Calculated properties

AlTaO<sub>4</sub> (Cm), spin-unpolarized / r2SCAN / calculated bandgap energy 3.75 eV
beta-FeSi<sub>2</sub> / r2SCAN / cell volume per atom 12.2 Å3/atom [measured: volume 12.54 Å³/atom (diffraction)]
La<sub>2</sub>Pd<sub>3</sub>AgSn<sub>4</sub> (P-4m2), 119Sn Mössbauer parameters / r2SCAN / mean IS (vs. CaSnO<sub>3</sub> or SnO<sub>2</sub>) 1.76 mm/s
TbBi2O4Br (P4/mmm) / r2SCAN / unsigned quadrupole coupling constant (QCC) of O 4.13 MHz / highest NQR transition frequency for O 1.11 MHz / electric field gradient (EFG) V<sub>zz</sub> at bromine nuclei 3.77 ×10²¹ V/m² / asymmetry parameter of the electric field gradient at Br 0.00 / unsigned quadrupole coupling constant (QCC) of Br 28.1 MHz / highest NQR transition frequency for Br 14.1 MHz
Rb6NbI12 (R-3) / r²SCAN+rVV10 / cell volume per atom 54.1 Å3/atom
K<sub>2</sub>SrPuF<sub>8</sub> (I-4m2) / r²SCAN+U / E_above_hull 5 meV/atom / density 4.75 g/cm3
MgHgZn<sub>2</sub>Se<sub>4</sub>(102) slab (I-42m), top layer MgHgZn<sub>2</sub>Se<sub>4</sub>, then MgHgZn<sub>2</sub>Se<sub>4</sub> / r²SCAN+rVV10 / calculated band gap at the surface 1.45 eV
Zn<sub>7</sub>Mo<sub>6</sub>O<sub>24</sub> (P-1) / r²SCAN+U / cell volume per atom 13.8 Å3/atom
Sr2MnCu3As4 (P-4m2) / r2SCAN / number of 3d electrons per manganese atom in filled states 5.6 / barycentre of the filled part of the Mn 3d band referenced to the Fermi energy -3.35 eV / number of 3d electrons per copper atom in filled states 9.8 / barycentre of the filled part of the Cu 3d band referenced to the Fermi energy -3.24 eV / number of 4s electrons per arsenic atom in filled states 1.8 / barycentre of the filled part of the As 4s band referenced to the Fermi energy -11.31 eV
Fr<sub>4</sub>AgBr<sub>3</sub> (Cmmm) / r²SCAN+rVV10 / hole mass parallel to the c-axis 1.1 m0 / m*<sub>h</sub>,b 6.0 m0 / a-axis hole mass m<sub>h</sub>,a 30 m0
Sc<sub>2</sub>Al (I4/mmm) / r2SCAN / density 3.045 g/cm3 / mean nearest-neighbour (NN) spacing 2.977 Å / unit-cell parameter a 3.145 Å / c-axis length 12.89 Å / average Sc-site bond length (8 nearest neighbors) 3.061 Å
K2NaLiSSe (Pmm2), +0.5% biaxial strain in the (100) plane / r2SCAN / longest K–neighbour distance in the first coordination sphere 3.494 Å / ε<sub>⊥</sub> (normal to the (100) plane) -0.327 %
CaZn<sub>2</sub>Cl<sub>6</sub> (C2/m) / r²SCAN+rVV10 / cell volume per atom 26.1 Å3/atom
Al5N2As3 (I-4m2), on the lattice of Ga5N2As3 / r2SCAN (remark: doubtful) / lowest zone-center optical phonon frequency (negative if imaginary) 84.13 1/cm
TlBa<sub>2</sub>O<sub>3</sub>Br (P4/nmm) / r2SCAN / number of 6s electrons per thallium atom in filled states 0.8 / occupied Tl 6s band center relative to the valence band maximum -5.79 eV / number of 6p electrons per thallium atom in filled states 0.8 / occupied Tl 6p band center relative to the valence band maximum -3.17 eV / number of 5p electrons per barium atom in filled states 5.9 / occupied Ba 5p band center relative to the valence band maximum -11.73 eV
Ta<sub>3</sub>CoBi (P2<sub>1</sub>/m) / PBEsol / lowest zone-center optical phonon frequency (negative if imaginary) 52.90 1/cm